We ran DFT (LDA) on TaVNi2Al2 (space group P-4m2) and found that its volume is 14 A^3/atom.
We ran DFT-r2SCAN on NiSc2N2 (space group I4/mmm) and found that its volume is 12 A^3/atom.
We ran r2SCAN+U on PuOF2 (space group C2/c, No. 15) and found that its volume is 16 A^3/atom.
We ran DFT-r2SCAN on SrAlGe (space group P63/mmc) and found that its volume is 25 A^3/atom.
When Cr6CoRh5 (space group Immm, No. 71) is calculated with DFT-r2SCAN, the volume is 13 A^3/atom.
We ran DFT-r2SCAN on LaTiCo (space group P4/nmm, No. 129) and found that its volume is 20 A^3/atom.
When NdTmH2Br4 (space group P-6m2, No. 187) is calculated with r2SCAN+rVV10, the volume is 23 A^3/atom.
We ran r2SCAN+D3(BJ)-ATM on BaBi2O4 (space group C2/m, No. 12) (pressure: 1.5 GPa) and found that its volume is 18 A^3/atom.
We ran DFT-HSE06 on TaZrC (space group P31m, No. 157) and found that its volume is 15 A^3/atom.
When Ti3Ta2NbFe3Ru3 (space group Cmm2, No. 35) is calculated with PET-OMat-S (machine-learned potential), the volume is 15 A^3/atom.
We ran DFT-r2SCAN on SrRh2Zn2 (space group I4/mmm) and found that its volume is 19 A^3/atom.
When GdCo3B2 (space group P6/mmm) is calculated with DFT-r2SCAN, the volume is 11 A^3/atom. As measured, it has a volume of 11.15 Å³/atom (diffraction).
We ran LAK on Sc3RuGa3Ge2 (space group P-62m, No. 189) and found that its volume is 18 A^3/atom.
We ran DFT-HSE06 on ordered Mg0.2Hg0.8S (space group P3m1, No. 156) (P3m1-ordered, unlike-pair fraction 20%) and found that its volume is 25 A^3/atom.
We ran DFT-r2SCAN on KRe7O17(PO4)2 (space group Cm, No. 8) and found that its volume is 13 A^3/atom.
When Sr3Zn3Si (space group C2/m, No. 12) is calculated with DFT-r2SCAN, the volume is 27 A^3/atom.